Calculated properties

orthorhombic Fe4SiTa (Cmc2_1, No. 36) / r2SCAN / formation energy per atom -0.24 eV/atom
ilmenite-type BiNaO3 / vdW-DF3-opt2 / calculated band gap 1.12 eV [expt.: band gap = 2.6 eV]
Heusler HfPd2Sn (Fm-3m, No. 225), +1.6% (001) biaxial strain, out-of-plane dimension fixed / SevenNet-l3i5 (machine-learned potential) (remark: without LO-TO splitting) / maximum zone-center phonon frequency (no LO-TO splitting) 138 cm⁻¹
tetragonal B3Mo5 (I4/mcm, No. 140) / r2SCAN / calculated density 9.05 g/cm^3 / ΔE vs. competing phases 24 meV/atom / E_coh 6.21 eV/atom / electronic DOS g(EF) 0.48 per eV per atom
tetragonal LuMn2Sn2 (I4/mmm, No. 139), biaxial ε∥ = -4.5%, (100) plane / PBEsol+DMFT (remark: not the ground state) / maximum dynamically screened moment of a d shell in the paramagnetic state 2.894 Bohr magnetons / max. instantaneous d moment 3.203 Bohr magnetons
monoclinic As2Ta (C2/m, No. 12), electrons / HSE06+SOC / peak relaxation-time-normalized power factor at 900 K with S at least 100 μV K⁻¹ in absolute value 41 ×10¹⁰ W/(m K² s)
CsCuGaF6 (Imma) / r²SCAN+U / magnetic moment 0.00 μB/atom
monoclinic Al2GaV3Zn6 (C2/m, No. 12), biaxial ε∥ = -1.5%, (001) plane / PET-OMat-S (machine-learned potential) / minimum optical phonon frequency ω_min at the Γ point (imaginary modes negative) 114.0 cm⁻¹
orthorhombic Br2CdCl2Tl2 (Ama2, No. 40) / r²SCAN+rVV10 / hole effective mass along the c axis 0.80 m_e / mh* (∥ b) 0.88 m_e / mh* along a 1.3 m_e
monoclinic Ag3Sc2Te6Y (C2/m, No. 12) / HSE06 / calculated band gap 1.18 eV
monoclinic BiO3Sr (C2/c, No. 15), electrons / r²SCAN+SOC (remark: The undoped crystal's own electrons and holes change the coefficient by 10 μV/K or more up to 10¹⁸ per cm³ at 900 K, and the second set's often at heavier doping and lower temperature too. Those values hang on the gap, and on giving electrons and holes the same relaxation time. r2SCAN usually makes a gap too narrow. HSE06 gives these bands a gap of 1.29 eV) / S (300 K, doping 1e+18 cm⁻³) -451 uV/K / S (300 K, doping 1e+19 cm⁻³) -257 uV/K / S (300 K, doping 1e+20 cm⁻³) -96 uV/K / S (300 K, doping 1e+21 cm⁻³) -35 uV/K
tetragonal Ba4ClSe3 (I4/mmm, No. 139) / r²SCAN+rVV10 / interband ε2 at 0.5 eV 1.9 / interband ε2 at 0.75 eV 0.47 / interband ε2 at 1 eV 0.23 / interband ε2 at 1.25 eV 0.10 / interband ε2 at 1.5 eV 0.05 / interband ε2 at 2 eV 0.02
monoclinic La2RhZn (P2/m, No. 10) / r2SCAN / CIELAB lightness L* 79 / CIELAB a* (+ red, − green) -3 / b* coordinate in CIELAB colour space 3 / C*ab 4
hexagonal CrMnRh6 (P-6m2, No. 187) / r2SCAN / average atomic basin volume of chromium from Bader analysis 9.6 Å^3 / average atomic basin volume of manganese from Bader analysis 9.7 Å^3 / average atomic basin volume of rhodium from Bader analysis 14.9 Å^3
orthorhombic CoIn3 (Pnma, No. 62) / r2SCAN / Bader partial charge averaged over Co sites -0.48 e / Bader partial charge averaged over In sites 0.16 e
rhombohedral Br6NpTl (R-3, No. 148) / r²SCAN+rVV10 / volume per atom 35.6 Å³/atom
rhombohedral B2GeMnO6 (R-3, No. 148) / r²SCAN+U / single-crystal elastic constant C11 387 GPa / single-crystal elastic constant C12 124 GPa / single-crystal elastic constant C13 91.0 GPa / single-crystal elastic constant C33 207 GPa / single-crystal elastic constant C44 56.9 GPa / single-crystal elastic constant C14 16.7 GPa
monoclinic S2SnSr2Te2 (P2_1/m, No. 11) / r²SCAN+SOC (remark: The undoped crystal's own electrons and holes change the coefficient by 10 μV/K or more up to 10¹⁸ per cm³ at 600 K and up to 10¹⁹ at 900 K, and the second set's often at heavier doping and lower temperature too. Those values, of which some even have their sign reversed, hang on the gap, and on giving electrons and holes the same relaxation time. r2SCAN usually makes a gap too narrow. HSE06 gives these bands a gap of 0.87 eV) / intrinsic electrical conductivity divided by the relaxation time at 300 K 6.3e-05 ×10¹⁸ per Ω m s / intrinsic electrical conductivity divided by the relaxation time at 600 K 0.029 ×10¹⁸ per Ω m s / intrinsic electrical conductivity divided by the relaxation time at 900 K 0.29 ×10¹⁸ per Ω m s
rhombohedral Ac3CeCs4Se8 (R-3m, No. 166) / r²SCAN+rVV10 / magnetic moment 0.06 μB/atom
CaLaFeSbO6 (P1) / r²SCAN+U / calculated density 5.94 g/cm^3 / ΔE vs. competing phases 21 meV/atom
TiWCr2N2 (P4mm), C substituting for N (next to 1 Cr, 1 Ti and 4 W), 1 in 8 / PBEsol / substitution energy 0.96 eV
trigonal CsF6TeTl (P3, No. 143) / r2SCAN / formation energy per atom -2.39 eV/atom
Ag2ZnSnTe3S (Cm) / HSE06+SOC / Seebeck coefficient S (undoped, DOS scattering, 300 K) -623 uV/K / Seebeck coefficient S (undoped, DOS scattering, 600 K) -326 uV/K / Seebeck coefficient S (undoped, DOS scattering, 900 K) -215 uV/K
cubic Mn2Np (Fd-3m, No. 227) / r2SCAN / compression modulus 67 GPa
trigonal Al3AsSb2 (P3m1, No. 156), at a pressure of 0.5 GPa / PBEsol / calculated band gap 0.44 eV
HfTi6In5 (Immm) / r2SCAN / ρλ along the worst axis 40.1 ×10⁻¹⁶ Ω m²
monoclinic C2Ca2GaN5 (P2_1/m, No. 11) / r2SCAN / calculated density 2.92 g/cm^3 / E_coh 5.51 eV/atom
CdZn(CN2)2 (I212121) / r²SCAN+rVV10 / compression modulus 62 GPa
monoclinic F3Ni (P2/m, No. 10) / r²SCAN+U+rVV10 / magnetic moment 0.50 μB/atom
tetragonal Ag3Bi4MgSr2 (P-4m2, No. 115) / r²SCAN+rVV10 / calculated density 7.94 g/cm^3
cubic ordered K0.5Rb0.5UO3 (Fm-3m, No. 225), +3% axial strain in the [111] direction / sX-LDA / magnetic moment 0.20 μB/atom
monoclinic ordered Sr0.5Ca2.5Sb2 (C2/m, No. 12) / r²SCAN+rVV10 / single-crystal elastic constant C44 24.9 GPa / single-crystal elastic constant C55 7.0 GPa / single-crystal elastic constant C66 23.6 GPa / single-crystal elastic constant C15 4.2 GPa / single-crystal elastic constant C25 -1.9 GPa / single-crystal elastic constant C35 -0.8 GPa